Calculated properties

Formula & Space group & Case & Method & Result & expt. \\
\hline
Hf3V2CN4 & P3m1 & - & PET-OMat-S (machine-learned potential) & shear modulus (Hill average) 143.0 GPa; Young's modulus (Hill average) 362.6 GPa; elastic constant C11 467.2 GPa; elastic constant C12 131.1 GPa; elastic constant C13 136.6 GPa; elastic constant C33 621.5 GPa & - \\
HfO2 & P42/nmc & at 2.5 GPa & PET-OMAD-S (machine-learned potential) & shear modulus (Hill average) 83.10 GPa; Young's modulus (Hill average) 218.4 GPa; elastic constant C11 392.6 GPa; elastic constant C12 227.4 GPa; elastic constant C13 66.03 GPa; elastic constant C33 317.4 GPa & HfO2 (P21/c) at ambient pressure: shear modulus = 109.2 GPa (powder, sonic resonance at room temperature); HfO2 (phase not stated) at ambient pressure: Young's modulus = 220 GPa \\
CaSn intermetallic & Cmcm & - & PET-OMAD-S (machine-learned potential) & shear modulus (Hill average) 22.30 GPa; Young's modulus (Hill average) 56.07 GPa; Poisson's ratio (Hill average) 0.257; longitudinal speed of sound in a polycrystal 3.893 km/s; transverse speed of sound in a polycrystal 2.226 km/s; elastic Debye temperature 238.9 K & - \\
sodium silver sulfide NaAgS & P6_3/mmc & - & GGA-PBEsol & shear modulus (Hill average) 13.78 GPa; Young's modulus (Hill average) 37.19 GPa; elastic constant C11 103.5 GPa; elastic constant C12 81.11 GPa; elastic constant C13 21.00 GPa; elastic constant C33 29.46 GPa & - \\
MgCd6Se5Te2 & R3m & - & PET-OMat-S (machine-learned potential) & shear modulus (Hill average) 14.77 GPa; Young's modulus (Hill average) 39.54 GPa; elastic constant C11 63.95 GPa; elastic constant C12 30.65 GPa; elastic constant C13 27.03 GPa; elastic constant C33 69.31 GPa & - \\
Ca2Ag3Au intermetallic & R-3m & - & PET-OMat-S (machine-learned potential) & shear modulus (Hill average) 15.24 GPa; Young's modulus (Hill average) 41.73 GPa; elastic constant C11 82.60 GPa; elastic constant C12 46.06 GPa; elastic constant C13 40.70 GPa; elastic constant C33 64.11 GPa & - \\
ordered Cs0.5K0.5MgSb0.5As0.5 & Imm2 & - & PET-OMat-S+D3(BJ) (machine-learned potential) & shear modulus (Hill average) 13.11 GPa; Young's modulus (Hill average) 32.95 GPa; highest zone-centre vibration of the computed cell 297.5 cm⁻¹; energy of mixing from CsKMg2Sb2 and CsKMg2As2 in the P4mm structure 10.04 meV/atom; Poisson's ratio (Hill average) 0.257; longitudinal speed of sound in a polycrystal 3.288 km/s & - \\
Cs4IrSO3 & Cm & - & SevenNet-0 (machine-learned potential) & shear modulus (Hill average) 7.13 GPa; Young's modulus (Hill average) 19.03 GPa; highest zone-centre vibration of the computed cell 645.7 cm⁻¹; Poisson's ratio (Hill average) 0.335; longitudinal speed of sound in a polycrystal 2.409 km/s; transverse speed of sound in a polycrystal 1.201 km/s & - \\
Hf2Pt2Se7Te & P3m1 & - & rVV10 & shear modulus (Hill average) 23.37 GPa; Young's modulus (Hill average) 58.74 GPa; elastic constant C11 120.0 GPa; elastic constant C12 33.66 GPa; elastic constant C13 21.24 GPa; elastic constant C33 35.99 GPa & - \\
Cd3Zn3S2Te4 & Pm & - & Stillinger-Weber (force field) & shear modulus (Hill average) 26.35 GPa; Young's modulus (Hill average) 68.90 GPa; Poisson's ratio (Hill average) 0.308; longitudinal speed of sound in a polycrystal 4.155 km/s; transverse speed of sound in a polycrystal 2.190 km/s; elastic Debye temperature 240.3 K & - \\
CaFe5 intermetallic & P6/mmm & - & PET-OMat-S (machine-learned potential) & shear modulus (Hill average) 53.63 GPa; Young's modulus (Hill average) 132.5 GPa; elastic constant C11 136.4 GPa; elastic constant C12 31.96 GPa; elastic constant C13 62.50 GPa; elastic constant C33 187.1 GPa & - \\
ordered Sc0.5In0.5N & Cmmm & - & PET-OMAD-S (machine-learned potential) & shear modulus (Hill average) 111.8 GPa; Young's modulus (Hill average) 278.1 GPa; Poisson's ratio (Hill average) 0.244; longitudinal speed of sound in a polycrystal 7.099 km/s; transverse speed of sound in a polycrystal 4.131 km/s; elastic Debye temperature 597.6 K & - \\
hafnium tantalum niobium silicide HfTaNbSi6 & P2 & - & PET-OMAD-S (machine-learned potential) & shear modulus (Hill average) 112.8 GPa; Young's modulus (Hill average) 273.3 GPa; Poisson's ratio (Hill average) 0.212; longitudinal speed of sound in a polycrystal 6.314 km/s; transverse speed of sound in a polycrystal 3.817 km/s; elastic Debye temperature 511.6 K & - \\
Cs2NaSbSe4 & I-42m & - & vdW-DF3-opt1 & shear modulus (Hill average) 7.03 GPa; Young's modulus (Hill average) 18.57 GPa; elastic constant C11 34.51 GPa; elastic constant C12 9.27 GPa; elastic constant C13 7.18 GPa & - \\
zirconium gallium carbide Zr2GaC & R-3m & - & PET-MAD-S 1.6 (machine-learned potential) & shear modulus (Hill average) 82.22 GPa; Young's modulus (Hill average) 202.9 GPa; elastic constant C11 268.9 GPa; elastic constant C12 56.21 GPa; elastic constant C13 58.67 GPa; elastic constant C33 257.9 GPa & - \\
Mg2ZrSO3 & Cm & - & GGA-PBEsol & shear modulus (Hill average) 47.26 GPa; Young's modulus (Hill average) 122.0 GPa; highest zone-centre vibration of the computed cell 663.6 cm⁻¹; energy of mixing from Mg2ZrO4 and Mg2ZrS4 in the C2/m structure 57.26 meV/atom; Poisson's ratio (Hill average) 0.290; longitudinal speed of sound in a polycrystal 6.734 km/s & - \\
Zr4InSiC2 & P-6m2 & - & SevenNet-0 (machine-learned potential) & shear modulus (Hill average) 49.37 GPa; Young's modulus (Hill average) 131.9 GPa; elastic constant C11 196.2 GPa; elastic constant C12 101.6 GPa; elastic constant C13 105.0 GPa; elastic constant C33 186.4 GPa & - \\
lithium hexafluoroniobate & Fm-3m & - & GGA-PBEsol & shear modulus (Hill average) 18.18 GPa; Young's modulus (Hill average) 46.41 GPa; elastic constant C11 67.83 GPa; elastic constant C12 17.89 GPa; elastic constant C44 14.68 GPa & - \\
W2RuCu intermetallic & Cmmm & - & PET-OMAD-S (machine-learned potential) & shear modulus (Hill average) 98.90 GPa; Young's modulus (Hill average) 264.5 GPa; Poisson's ratio (Hill average) 0.337; longitudinal speed of sound in a polycrystal 5.067 km/s; transverse speed of sound in a polycrystal 2.510 km/s; elastic Debye temperature 347.4 K & - \\